First-principles data

KZnP (space group P63/mmc) by PET-OMAD-S (machine-learned potential) -> Voigt–Reuss–Hill shear modulus 26.93 GPa, isotropic Young's modulus in the Voigt–Reuss–Hill (VRH) scheme 65.48 GPa, single-crystal elastic constant C11 119.3 GPa, single-crystal elastic constant C12 33.77 GPa, single-crystal elastic constant C13 11.99 GPa, single-crystal elastic constant C33 42.47 GPa
ZrHfC2 (space group P4/mmm) by PET-OMAD-S (machine-learned potential) -> Voigt–Reuss–Hill shear modulus 147.2 GPa, isotropic Young's modulus in the Voigt–Reuss–Hill (VRH) scheme 362.4 GPa, single-crystal elastic constant C11 416.4 GPa, single-crystal elastic constant C12 171.3 GPa, single-crystal elastic constant C13 85.55 GPa, single-crystal elastic constant C33 500.3 GPa
c-BN, +1.2% [001] uniaxial strain by PBEsol -> Voigt–Reuss–Hill shear modulus 382.8 GPa, isotropic Young's modulus in the Voigt–Reuss–Hill (VRH) scheme 856.8 GPa, energy difference ΔE with respect to the unstrained lattice 1.874 meV per atom, stress along the uniaxial loading direction (positive for tension) 8.704 GPa, VRH Poisson's ratio 0.119; vs measured: unstrained BN (cubic, F-43m): shear modulus 405 GPa (polycrystal, 298 K), Young's modulus 850 GPa (ceramic, 298 K), Poisson's ratio 0.15
Sc2GeSiO7 (space group Cm, monoclinic) by SevenNet-l3i5 (machine-learned potential) -> Voigt–Reuss–Hill shear modulus 59.59 GPa, isotropic Young's modulus in the Voigt–Reuss–Hill (VRH) scheme 157.5 GPa, frequency of the highest optical mode at Γ in the computed cell 1038 cm^-1, VRH Poisson's ratio 0.322, speed of sound (longitudinal, polycrystalline) 7.819 km s⁻¹, vt (polycrystal) 4.010 km s⁻¹
CuAu-ordered GaAs0.5P0.5 by PBEsol -> Voigt–Reuss–Hill shear modulus 47.98 GPa, isotropic Young's modulus in the Voigt–Reuss–Hill (VRH) scheme 119.0 GPa, single-crystal elastic constant C11 149.1 GPa, single-crystal elastic constant C12 26.33 GPa, single-crystal elastic constant C13 53.98 GPa
diamond cubic Si by PBEsol -> Voigt–Reuss–Hill shear modulus 61.61 GPa, isotropic Young's modulus in the Voigt–Reuss–Hill (VRH) scheme 151.7 GPa, single-crystal elastic constant C11 156.7 GPa, single-crystal elastic constant C12 62.39 GPa, single-crystal elastic constant C44 73.69 GPa; vs measured: shear modulus 67 GPa (polycrystal, 298 K), Young's modulus 163 GPa (single crystal, listed for {111} crack plane), C11 165 GPa (diamond, Brillouin scattering of the LA mode), C12 63.9 GPa (diamond, single crystal, pure), C44 79.6 GPa (cubic, single crystal, 298 K)
Ti2CAs (space group R-3m, rhombohedral) by MACE-MPA-0 (machine-learned potential) -> Voigt–Reuss–Hill shear modulus 80.53 GPa, isotropic Young's modulus in the Voigt–Reuss–Hill (VRH) scheme 207.9 GPa, single-crystal elastic constant C11 289.3 GPa, single-crystal elastic constant C12 114.0 GPa, single-crystal elastic constant C13 116.7 GPa, single-crystal elastic constant C33 226.0 GPa
HgZnS2 (space group R3m) by PET-OMAD-S (machine-learned potential) -> Voigt–Reuss–Hill shear modulus 22.60 GPa, isotropic Young's modulus in the Voigt–Reuss–Hill (VRH) scheme 60.79 GPa, single-crystal elastic constant C11 95.82 GPa, single-crystal elastic constant C12 46.27 GPa, single-crystal elastic constant C13 46.66 GPa, single-crystal elastic constant C33 120.7 GPa